orthorhombic SrNb8O14 [Pbam], T = 300 K by r2SCAN meta-GGA => phonon thermal conductivity in the a direction inside one 100 nm grain 2.0 W m⁻¹ K⁻¹, b-axis lattice thermal conductivity of a single 100 nm grain 2.2 W m⁻¹ K⁻¹, lattice thermal conductivity κL of an individual 100 nm crystallite along the c axis 3.6 W m⁻¹ K⁻¹
monoclinic C18H10N4 [C2/c] by HSE06 hybrid DFT => calculated band gap Eg 3.91 eV
orthorhombic Pt6Cu5Au [Immm] by r2SCAN meta-GGA => plasma energy ħω_p 5.59 eV, Fermi velocity vF (rms) 4.44 ×10⁵ m/s, ρλ 8.52 ×10⁻¹⁶ Ω m², lowest Drude plasma frequency 5.22 eV, largest principal value of ωp 5.83 eV, ρλ product along the best axis 7.70 ×10⁻¹⁶ Ω m²
monoclinic Lu2BeO4 [C2/m] by r2SCAN meta-GGA => D_calc 10.16 g/cc, E_compound − E_competing phases 203 meV atom⁻¹, cohesion energy 6.81 eV/atom
BaSbTeO6 [P312] by HSE06 hybrid DFT => calculated band gap Eg 0.06 eV
triclinic AgCd2TeO6 [P1] by HSE06 hybrid DFT => highest Ag on-site moment magnitude within atom-centered spheres 0.50 Bohr magnetons, highest O on-site moment magnitude within atom-centered spheres 0.13 Bohr magnetons
cubic Fe4CoRh3 [Im-3m] by r2SCAN meta-GGA => magnetic moment per atom 2.25 Bohr magnetons per atom
Cr3Si-type V3Pt, tantalum on the vanadium site, sublattice concentration 1/24 by r2SCAN meta-GGA => cell parameter a 4.802 angstrom, average nearest-neighbor distance at the 14-coordinate dopant site 2.826 angstrom, relative change in volume per atom 1.183 %
monoclinic C9H9Br2CuN2 [C2/m] by r2SCAN+rVV10 => C11 24.6 GPa, C12 5.2 GPa, C13 17.1 GPa, C22 33.3 GPa, C23 6.9 GPa, C33 30.0 GPa
monoclinic CrTi2HfC2N2 [Cm], ordering with Cm symmetry, 58% of pairs unlike by DFT (PBEsol) => magnetic moment per atom 0.27 Bohr magnetons per atom
NaSrFeF6 [P212121], at 300 K by r2SCAN+U => phonon thermal conductivity (κph) 0.84 W m⁻¹ K⁻¹, lattice thermal conductivity κl in the absence of isotopic disorder 0.84 W m⁻¹ K⁻¹, lattice thermal conductivity κL for 100 nm grains 0.81 W m⁻¹ K⁻¹, thermal diffusivity of the lattice 0.34 mm²/s, CV per unit volume 2.49 MJ/(m³ K), anharmonic phonon linewidth as a percentage of phonon frequency (weighted by heat capacity) 7.7
cubic LiRh2Ga [Fm-3m] by r2SCAN meta-GGA => interband part of Im ε(ω) at a photon energy of 0.5 eV 29, interband part of Im ε(ω) at a photon energy of 0.75 eV 16, interband part of Im ε(ω) at a photon energy of 1 eV 11, interband part of Im ε(ω) at a photon energy of 1.25 eV 13, interband part of Im ε(ω) at a photon energy of 1.5 eV 8.2, interband part of Im ε(ω) at a photon energy of 2 eV 6.8
tetragonal TaNi6In [P4/mmm], cobalt on the nickel site (next to 2 In, 8 Ni and 2 Ta), sublattice concentration 1/24 by r2SCAN meta-GGA => energy of substitution 0.65 eV
(10-10)-oriented trigonal Sr3Se2S surface [P-3m1], top layer Se (out of SrSe), then Sr (out of SrSe) and SrS by r2SCAN+rVV10 => Se surface-atom displacement along the outward normal, referenced to the slab center -0.18 angstrom
HfGe2BiO8 [I-4m2] by DFT (PBEsol) (remark: without LO-TO splitting) => ω_max(Γ) 837 cm^-1
trigonal VWIn [P3m1], in the VWAl lattice by rev-vdW-DF2 => calculated band gap Eg 0.00 eV
orthorhombic CaPtCuAl5 [Imm2] by r2SCAN meta-GGA => C11 159 GPa, C12 61.1 GPa, C13 40.8 GPa, C22 180 GPa, C23 65.5 GPa, C33 166 GPa
Sn5Se4Te [R-3m] by HISS => average volume per atom 28.0 Å^3/atom
Sr2CuO2Cl2 [I4/mmm], +3% uniaxial strain along [110] by DFT-LDA => average volume per atom 16.6 Å^3/atom; vs lab value: unstrained Sr2CuO2Cl2 (I4/mmm): volume = 17.63 Å³/atom (diffraction)
monoclinic TlIrCl6 [C2] by r2SCAN+rVV10 => energy above the convex hull 0.0 meV atom⁻¹, cohesion energy 3.13 eV/atom, D_calc 4.99 g/cc, SOC-corrected formation energy -0.893 eV/atom
orthorhombic Sr3Mg3N2Sb2 [Fmmm] by DFT (PBEsol) => isotropic shear modulus μ (Hill approximation) 47.53 GPa, VRH Young's modulus 113.6 GPa, maximum zone-centre vibrational frequency of the computational cell 408.8 cm^-1, isotropic Poisson ratio (VRH) 0.195, longitudinal sound velocity vl (polycrystalline) 5.204 km s⁻¹, speed of sound (shear waves, polycrystal) 3.203 km s⁻¹
HoHg2 [P6/mmm] by r2SCAN meta-GGA => volume-normalised absorption cross-section of a small spherical particle in water over 400–700 nm 19 μm²/μm³, volume-normalised absorption cross-section of a small spherical particle in water over 700–1350 nm 5.9 μm²/μm³
Lu3FeCo2C3 [P42/mmc], double counting: fixed, bands: r2scan, kelvin: 600 by r2SCAN+DMFT at 600 K with a fixed double counting => relative DMFT spectral weight of the magnetic ions at the poorer gap edge (taken as 0 for no gap or a gap set by a wide band) 0.00 %
monoclinic MgNi2(PO4)2 [C2/c] by r2SCAN+U => energy above the convex hull 37 meV atom⁻¹, D_calc 3.91 g/cc
monoclinic Cs2Pb3Br8 [C2/m] by r2SCAN+rVV10 shifted to the HSE06 gap => index of refraction along a at a wavelength of 589 nm 1.95, RI at 589 nm (along b) 1.98, refractive index at 589 nm normal to the ab plane 1.98
orthorhombic TaCoSi [Pnma] by r2SCAN meta-GGA => calculated band gap Eg 0.00 eV
monoclinic Zr4CoCuAs2 [Pm] by r2SCAN meta-GGA => magnetic moment per atom 0.00 Bohr magnetons per atom
tetragonal Nb2CoIrSi2 [P-4m2], superlattice period 1 + 1 by DFT-LDA => isotropic shear modulus μ (Hill approximation) 102.7 GPa, VRH Young's modulus 266.9 GPa, isotropic Poisson ratio (VRH) 0.299, longitudinal sound velocity vl (polycrystalline) 6.366 km s⁻¹, speed of sound (shear waves, polycrystal) 3.406 km s⁻¹, Debye temperature from elastic wave velocities 455.1 K
monoclinic SrH2CaO2BrCl [Cm], in the SrH2PbO2BrCl lattice by r2SCAN meta-GGA (remark: without LO-TO splitting) => ω_max(Γ) 3806 cm^-1
tetragonal PdNi2Ge2Si [P4mm] by PBEsol+DMFT => largest paramagnetic-state d-shell local moment at long times 0.037 Bohr magnetons, maximum equal-time d-shell moment 0.977 Bohr magnetons, mass enhancement factor 1.156
orthorhombic HfRhPtCu [Pmmm] by r2SCAN meta-GGA => CIE 1976 lightness 82, a* (CIELAB colour) -1, CIE b* -1, chroma in the CIE L*a*b* colour space 1
orthorhombic ordered Mg1.5Zn0.5Rh [Cmmm] by r2SCAN meta-GGA => hyperbolic bandwidth 0.00 eV, average imaginary part of the interband relative permittivity (800–2500 nm) 35